Computed values

tetragonal CrCoPt2 [P4/mmm] ((001) biaxial strain, ε = +4.5%) was studied in HSE12s (remark: doubtful: it relaxed to a cell whose proportions differ from the given one's by over 8%), where its volume equals 15 Å³/atom. In the lab, unstrained CrCoPt2 (P4/mmm) shows a volume of 13.66 Å³/atom (diffraction).
Within DFT (r2SCAN), orthorhombic Sc3NiCu2 [Cmmm] (under an applied pressure of 2 GPa) is found to have a volume of 16 Å³/atom.